formula & space group & case & method & remark & result & measured \\
\hline
Pr3HfAs2F7 & P-3 & - & a learned potential, harmonic, on a structure that the potential relaxed and DFT didn't & - & edge ratio ν_high/ν_low of the lowest-lying vibrational band gap predicted by an ML potential (1 for a gapless spectrum) 1; vibrational zero-point energy calculated with a machine learning force field 41.1 meV atom⁻¹; vibrational entropy at 298 K from a machine-learning potential 372 J/(mol K) & - \\
Au3InSn2 & I4/mmm & - & r²SCAN & - & E_hull 57 meV atom⁻¹; E_coh 3.33 eV atom⁻¹; total density of states (TDOS) at EF 0.42 per eV per atom; bare linear specific-heat coefficient γb 5.88 mJ/(mol K²); ρ_calc 11.34 g/cm³; energy of formation including the spin-orbit interaction -0.125 eV atom⁻¹ & - \\
UFe2Ge2 & I4/mmm & - & r²SCAN & - & E_hull 0.0 meV atom⁻¹; E_coh 4.78 eV atom⁻¹; total density of states (TDOS) at EF 0.59 per eV per atom; bare linear specific-heat coefficient γb 6.95 mJ/(mol K²); ρ_calc 9.68 g/cm³; energy of formation including the spin-orbit interaction -0.274 eV atom⁻¹ & Sommerfeld coefficient 24.4 mJ/(mol K²) (ThCr2Si2 type) \\
AuBrF6 & P2_1 & - & r2SCAN+rVV10 & - & heat capacity at constant volume (50 K) 52.0 J/(mol K); heat capacity at constant volume (100 K) 95.2 J/(mol K); heat capacity at constant volume (200 K) 143.2 J/(mol K); heat capacity at constant volume (298 K) 167.2 J/(mol K); heat capacity at constant volume (600 K) 189.6 J/(mol K); heat capacity at constant volume (1000 K) 196.0 J/(mol K) & - \\
YAu2Te3 & C2/m & - & r2SCAN+rVV10 & - & E_hull 95 meV atom⁻¹; E_coh 3.89 eV atom⁻¹; total density of states (TDOS) at EF 0.40 per eV per atom; bare linear specific-heat coefficient γb 5.64 mJ/(mol K²); ρ_calc 8.39 g/cm³; energy of formation including the spin-orbit interaction -0.644 eV atom⁻¹ & - \\
VCo3Ni4 & I4/mmm & - & r²SCAN & - & E_hull 61 meV atom⁻¹; E_coh 4.74 eV atom⁻¹; total density of states (TDOS) at EF 0.69 per eV per atom; bare linear specific-heat coefficient γb 13.12 mJ/(mol K²); ρ_calc 8.85 g/cm³ & - \\
Ti4MoN2 & I4/mmm & - & r2SCAN, harmonic & - & first phonon band gap edge ratio from r2SCAN (upper/lower, 1 when there is no gap) 1.34; r2SCAN zero-point vibrational energy 58.3 meV atom⁻¹; S_vib(298 K, r2SCAN) 141.4 J/(mol K) & - \\
ordered Hf0.25Ti0.75Fe & P4/mmm & - & r²SCAN & - & E_hull 47 meV atom⁻¹; E_coh 5.06 eV atom⁻¹; total density of states (TDOS) at EF 0.18 per eV per atom; bare linear specific-heat coefficient γb 0.84 mJ/(mol K²); ρ_calc 8.49 g/cm³; energy of formation including the spin-orbit interaction -0.177 eV atom⁻¹ & - \\
CoV3P4 & Pm & - & PBEsol+DMFT & - & linear specific heat coefficient γ 21.368 mJ/(mol K²) & - \\
Ca2AlGeP & P21/m & - & r²SCAN & - & heat capacity at constant volume (50 K) 29.5 J/(mol K); heat capacity at constant volume (100 K) 70.5 J/(mol K); heat capacity at constant volume (200 K) 104.5 J/(mol K); heat capacity at constant volume (298 K) 114.5 J/(mol K); heat capacity at constant volume (600 K) 122.0 J/(mol K); heat capacity at constant volume (1000 K) 124.0 J/(mol K) & - \\
LaFe2PN & Cmcm & - & PBEsol+DMFT & - & linear specific heat coefficient γ 13.240 mJ/(mol K²) & - \\
MnFeIrAl & F-43m & - & r²SCAN & - & E_hull 87 meV atom⁻¹; E_coh 5.10 eV atom⁻¹; total density of states (TDOS) at EF 0.43 per eV per atom; bare linear specific-heat coefficient γb 4.08 mJ/(mol K²); ρ_calc 10.4 g/cm³; energy of formation including the spin-orbit interaction -0.444 eV atom⁻¹ & - \\
Hf2As & Pnma & - & r²SCAN & - & E_hull 37 meV atom⁻¹; E_coh 6.06 eV atom⁻¹; total density of states (TDOS) at EF 0.50 per eV per atom; bare linear specific-heat coefficient γb 3.51 mJ/(mol K²); ρ_calc 12.41 g/cm³; energy of formation including the spin-orbit interaction -0.869 eV atom⁻¹ & - \\
CaAu2SnGe & P4/nmm & - & r²SCAN & - & E_hull 39 meV atom⁻¹; E_coh 3.70 eV atom⁻¹; total density of states (TDOS) at EF 0.35 per eV per atom; bare linear specific-heat coefficient γb 4.15 mJ/(mol K²); ρ_calc 9.35 g/cm³; energy of formation including the spin-orbit interaction -0.501 eV atom⁻¹ & - \\
LaCuO3 & Pm-3m & - & PBEsol+DMFT & - & linear specific heat coefficient γ 3.290 mJ/(mol K²) & - \\
Sr6P3S & P2_1/c & - & r2SCAN+rVV10 & - & E_hull 115 meV atom⁻¹; E_coh 3.90 eV atom⁻¹; total density of states (TDOS) at EF 0.22 per eV per atom; bare linear specific-heat coefficient γb 5.1 mJ/(mol K²); ρ_calc 3.38 g/cm³ & - \\
antifluorite Rb2Te & Fm-3m & - & r2SCAN+rVV10 & - & heat capacity at constant volume (50 K) 54.9 J/(mol K); heat capacity at constant volume (100 K) 68.7 J/(mol K); heat capacity at constant volume (200 K) 73.2 J/(mol K); heat capacity at constant volume (298 K) 74.1 J/(mol K); heat capacity at constant volume (600 K) 74.7 J/(mol K); heat capacity at constant volume (1000 K) 74.7 J/(mol K) & - \\
ScMg2Ni9 & R-3m & - & r²SCAN & - & E_hull 13 meV atom⁻¹; E_coh 4.33 eV atom⁻¹; total density of states (TDOS) at EF 0.66 per eV per atom; bare linear specific-heat coefficient γb 18.6 mJ/(mol K²); ρ_calc 6.82 g/cm³ & - \\
Pd2AgSn & P4/mmm & - & PBEsol+DMFT & doubtful: differences from other cells or methods may come from unequal k-meshes, smearings or other settings & linear specific heat coefficient γ 4.464 mJ/(mol K²) & - \\
La2ZrPd3Ge4 & P-4m2 & - & r²SCAN & - & E_hull 73 meV atom⁻¹; E_coh 5.02 eV atom⁻¹; total density of states (TDOS) at EF 0.45 per eV per atom; bare linear specific-heat coefficient γb 10.6 mJ/(mol K²); ρ_calc 7.93 g/cm³ & - \\
MgRhAu2 & P4/mmm & - & r²SCAN & - & E_hull 24 meV atom⁻¹; E_coh 3.86 eV atom⁻¹; total density of states (TDOS) at EF 0.52 per eV per atom; bare linear specific-heat coefficient γb 4.92 mJ/(mol K²); ρ_calc 13.46 g/cm³; energy of formation including the spin-orbit interaction -0.375 eV atom⁻¹ & - \\
TiCuSi & Pnma & - & r²SCAN & - & heat capacity at constant volume (50 K) 9.6 J/(mol K); heat capacity at constant volume (100 K) 32.4 J/(mol K); heat capacity at constant volume (200 K) 57.0 J/(mol K); heat capacity at constant volume (298 K) 65.7 J/(mol K); heat capacity at constant volume (600 K) 72.3 J/(mol K); heat capacity at constant volume (1000 K) 73.8 J/(mol K) & - \\
PdTeS & P3m1 & - & r2SCAN+rVV10 & - & E_hull 54 meV atom⁻¹; E_coh 3.63 eV atom⁻¹; total density of states (TDOS) at EF 0.38 per eV per atom; bare linear specific-heat coefficient γb 2.70 mJ/(mol K²); ρ_calc 7.23 g/cm³; energy of formation including the spin-orbit interaction -0.290 eV atom⁻¹ & - \\
Ba5Sr2In5 & R-3m & - & r²SCAN & - & E_hull 74 meV atom⁻¹; E_coh 2.58 eV atom⁻¹; total density of states (TDOS) at EF 0.68 per eV per atom; bare linear specific-heat coefficient γb 19.1 mJ/(mol K²); ρ_calc 4.87 g/cm³ & - \\
LaTiNi2Ge2 & P-3m1 & - & r²SCAN & - & E_hull 0.0 meV atom⁻¹; E_coh 5.06 eV atom⁻¹; total density of states (TDOS) at EF 0.60 per eV per atom; bare linear specific-heat coefficient γb 8.52 mJ/(mol K²); ρ_calc 7.18 g/cm³ & - \\
Rb4AmO4 & C2/m & - & r²SCAN & - & E_hull 7 meV atom⁻¹; E_coh 3.69 eV atom⁻¹; total density of states (TDOS) at EF 0.04 per eV per atom; bare linear specific-heat coefficient γb 0.81 mJ/(mol K²); ρ_calc 5.51 g/cm³; energy of formation including the spin-orbit interaction -1.886 eV atom⁻¹ & - \\
NbWPt6 & P-6m2 & - & r²SCAN & - & E_hull 46 meV atom⁻¹; E_coh 6.53 eV atom⁻¹; total density of states (TDOS) at EF 0.35 per eV per atom; bare linear specific-heat coefficient γb 6.64 mJ/(mol K²); ρ_calc 19.43 g/cm³; energy of formation including the spin-orbit interaction -0.447 eV atom⁻¹ & - \\
IrGe & P6_3/mmc & - & r²SCAN & - & E_hull 59 meV atom⁻¹; E_coh 5.78 eV atom⁻¹; total density of states (TDOS) at EF 0.34 per eV per atom; bare linear specific-heat coefficient γb 1.60 mJ/(mol K²); ρ_calc 13.6 g/cm³; energy of formation including the spin-orbit interaction -0.250 eV atom⁻¹ & IrGe (Pnma): Sommerfeld coefficient 3.52 mJ/(mol K²) (below 6 K, from the heat capacity, on a polycrystal), formation enthalpy -66.21 kJ/mol (direct synthesis calorimetry) \\
Ti4CP2N & P-3m1 & - & r²SCAN & - & E_hull 60 meV atom⁻¹; E_coh 6.09 eV atom⁻¹; total density of states (TDOS) at EF 0.43 per eV per atom; bare linear specific-heat coefficient γb 8.16 mJ/(mol K²); ρ_calc 4.69 g/cm³ & - \\
Ir2CoPt(11-20) & R3m & 6.7 Å film & PBEsol+DMFT & - & linear specific heat coefficient γ 42.48 mJ/(mol K²) & - \\
GaSi3C3N & R3m & - & a learned potential, harmonic, at constant volume, without any electrons' part, on a structure that the potential relaxed and DFT didn't & - & harmonic vibrational heat capacity at T = 298 K using a machine-learning force field (MLFF) 112.8 J/(mol K) & - \\
Mg6Rh2Cu & P-3m1 & - & r²SCAN & - & E_hull 60 meV atom⁻¹; E_coh 3.05 eV atom⁻¹; total density of states (TDOS) at EF 0.47 per eV per atom; bare linear specific-heat coefficient γb 10.08 mJ/(mol K²); ρ_calc 4.61 g/cm³ & - \\